crystal & space group & functional & κ_L (Slack, 300 K) [W/m-K] & measured \\
\hline
Ga4V2O9 & C2/c & Slack's formula on r2SCAN+U's elastic constants & 5.06 & - \\
beta-NaFeO2-type lithium thiogallate & - & Slack's formula on r2SCAN's elastic constants & 2.5 & thermal conductivity 8.44 W/(m K) (along a, 296.5 K, laser flash) \\
triclinic Nb4ZnLi2O12 & P1 & Slack's formula on r2SCAN's elastic constants & 6.4 & - \\
monoclinic Mg5CuO6 & C2 & Slack's formula on r2SCAN+U's elastic constants & 16.1 & - \\